Computed values

When ScHfZn4 [Pmmm] is calculated with r2SCAN, the closest Zn–Zn contact distance is 2.47 Å, the NN Hf–Zn separation is 2.93 Å and the NN Sc–Zn separation is 2.94 Å.
When the (01-12) surface of Hf2ZrCo9 [R-3m] is calculated with r2SCAN, the work function Φ is 4.15 eV.
When ordered Mg0.4Hg0.6Te [I-4m2] is calculated with r2SCAN, the lowest zone-center optical phonon frequency (negative if imaginary) is 18.83 cm⁻¹.
When Al2HfN3 [P-3m1] is calculated with r2SCAN, the density is 8.05 g cm⁻³, the formation energy with respect to competing phases is 298 meV per atom, the cohesive energy (E_coh) is 6.08 eV/atom and the D(EF) is 0.13 per eV per atom.
We ran r2SCAN on CaAu2Sn3 [C2/m] and found that its Au 5d electron count per atom (filled states) is 9.6, its occupied Au 5d band center relative to the Fermi level is -5.12 eV, its Sn 5s electron count per atom (filled states) is 1.7, its occupied Sn 5s band center relative to the Fermi level is -7.15 eV, its Sn 5p electron count per atom (filled states) is 2.8 and its occupied Sn 5p band center relative to the Fermi level is -3.20 eV.
When melt-quenched amorphous Y0.7Zr0.16Hf0.14O1.65 is calculated with r2SCAN with HSE06's shift (remark: a learned potential made the glass), the calculated E_Tauc is 5.330 eV and the refractive index at a wavelength of 633 nm is 2.054.
When C15H9Br2NO3 [P-1] is calculated with HSE06, the calculated VBM–CBM gap is 2.49 eV.
We ran r2SCAN on amorphous W80Si20 (remark: a learned potential made the glass) and found that its Kubo–Greenwood ρdc at room temperature is 163 μΩ-cm.
When a neutral Ni vacancy (14-fold site) in SrNi6P2 [P4/mmm] (36 atoms per supercell) is calculated with PBEsol, the density of states within about 0.4 eV of the Fermi energy is 1.090 states/eV per atom and the largest single-site spin moment (m_max) is 0.000 μ_B.
When ErPd2In [Fm-3m] is calculated with r2SCAN, the abs. cross section per particle volume (small sphere in water, 400–700 nm) is 34 μm²/μm³ and the abs. cross section per particle volume (small sphere in water, 700–1350 nm) is 3.2 μm²/μm³.
When lithium rhodate(IV) [C2/m] (u: 2.2, j: 0.19, bands: r2scan, kelvin: 600) is calculated with r2SCAN+DMFT on the frontier bands at 600 K with U = 2.2 eV and J = 0.19 eV, the instantaneous local moment √⟨m_z²⟩ from DMFT for the frontier bands is 1 μ_B.
When the (111) surface of IrPdB [Fdd2] is calculated with r2SCAN, the surface energy per unit area is 1.99 J/m^2.
When Sr4GeP4 [P4_2/nmc] is calculated with r2SCAN+rVV10, the average Bader volume of Sr is 20.1 Å3, the average Bader volume of Ge is 15.2 Å3 and the average Bader volume of P is 37.0 Å3.
When Ba2SrIrS6 [Fm-3m] is calculated with GAM, the cell volume per atom is 27.0 Å3/atom.
We ran r2SCAN on Sr3Pt2O6 [C2/c] and found that its B/G ratio is 2.26, its longitudinal sound velocity is 4.70 km s⁻¹, its vt is 2.48 km s⁻¹, its mean sound speed is 2.77 km s⁻¹, its Debye temperature θD is 339 K and its minimum phonon thermal conductivity is 0.91 W m-1 K-1.
We ran r2SCAN+U+rVV10 on HgMn5Cl12 [C2/m] and found that its total magnetic moment per atom is 0.28 μB per atom.
When Ba3Zn8 [Immm] is calculated with r2SCAN, the L* is 85, the a* coordinate in CIELAB color space is -3, the colour coordinate b* is 13 and the C* is 13.
We ran r2SCAN on CsHgF5 [Imma] and found that its site-projected magnetic moment of Hg is 0.05 μ_B.
When LaMgPd4Al2 [R-3m] is calculated with r2SCAN, the lanthanum electric field gradient (Vzz) is -14.5 ×10²¹ V/m², the EFG asymmetry parameter η at the La site is 0.00, the La quadrupolar coupling constant CQ (absolute value) is 72.1 MHz, the max. NQR freq. (La) is 15.5 MHz, the magnesium electric field gradient (Vzz) is 0.26 ×10²¹ V/m² and the EFG asymmetry parameter η at the Mg site is 0.00.
We ran SevenNet-0 (machine-learned potential) on lead(II) telluride [P2_1/m] (P = 1.5 GPa) and found that its cell volume per atom is 34.1 Å3/atom. As measured, PbTe (Fm-3m) at ambient pressure has a volume of 33.73 Å³/atom (diffraction).
We ran r2SCAN on Cu4Au5Zn [P4/mmm] and found that its Cu 3d electron count per atom (filled states) is 9.8, its occupied Cu 3d band center relative to the Fermi level is -2.54 eV, its Au 5d electron count per atom (filled states) is 9.8, its occupied Au 5d band center relative to the Fermi level is -4.90 eV, its Zn 3d electron count per atom (filled states) is 10 and its occupied Zn 3d band center relative to the Fermi level is -7.90 eV.
When the interface between Bi(0001) and MoN(0001) is calculated with r2SCAN+rVV10, the work of separation W_sep is 0.82 J/m^2, the equilibrium contact angle is 0 deg and the interfacial spacing d is 1.98 Å.
We ran r2SCAN on Na3(CO3)F [R-3c] and found that its sodium electric field gradient (Vzz) is -0.83 ×10²¹ V/m², its EFG asymmetry parameter η at the Na site is 0.57, its Na quadrupolar coupling constant CQ (absolute value) is 2.08 MHz, its max. NQR freq. (Na) is 1.09 MHz, its carbon electric field gradient (Vzz) is 3.09 ×10²¹ V/m² and its EFG asymmetry parameter η at the C site is 0.00.
When Hf4ZrN6 [Cmcm] is calculated with r2SCAN, the plasma frequency is 3.49 eV, the Fermi-surface rms average of vF is 4.93 ×10⁵ m/s, the interconnect figure of merit ρλ is 21.4 ×10⁻¹⁶ Ω m², the plasma frequency along the direction where it is lowest is 2.48 eV, the highest plasma frequency ωp in any direction is 4.59 eV and the best-axis ρλ is 13.4 ×10⁻¹⁶ Ω m².
We ran r2SCAN on Ca3LaZn4 [P4/mmm] and found that its ε1 at 633 nm is -5.8 and its imaginary permittivity ε″ at 633 nm is 12.
When LaRh3B [Pm-3m] is calculated with r2SCAN, the magnetization is 0.083 T and the spin polarization P at the Fermi energy is -30 %.
We ran r2SCAN on ZnMnCrS4 [Imma] and found that its average second-order on-site IFC of Zn atoms is 96 N/m, its average second-order on-site IFC of Mn atoms is 140 N/m, its average second-order on-site IFC of Cr atoms is 191 N/m and its average second-order on-site IFC of S atoms is 133 N/m.
We ran r2SCAN on Y5Rh2Ir [Pbam] and found that its plasma frequency is 2.39 eV, its Fermi-surface rms average of vF is 3.34 ×10⁵ m/s, its interconnect figure of merit ρλ is 30.3 ×10⁻¹⁶ Ω m², its plasma frequency along the direction where it is lowest is 2.24 eV, its highest plasma frequency ωp in any direction is 2.55 eV and its best-axis ρλ is 27.9 ×10⁻¹⁶ Ω m².
When CsAgH2I4 [I422] is calculated with PET-MAD-S 1.6 (machine-learned potential), the lowest zone-center optical phonon frequency (negative if imaginary) is -72.97 cm⁻¹.
When SrMg2CrN4 [Pmn2_1] is calculated with r2SCAN shifted to the HSE06 gap, the long-wavelength refractive index is 2.41, the electronic part of the relative permittivity (εel) is 5.81, the RI at 589 nm is 2.61, the long-wavelength birefringence is 0.021, the birefringence Δn at 589 nm is 0.024 and the Abbe number Vd is 7.6.
We ran r2SCAN on ErRhSn [P-62m] and found that its DOS(EF) is 0.53 per eV per atom.
We ran B3LYP on thulium orthophosphate [I4_1/amd] (remark: 4f levels left out) and found that its calculated VBM–CBM gap is 8.27 eV.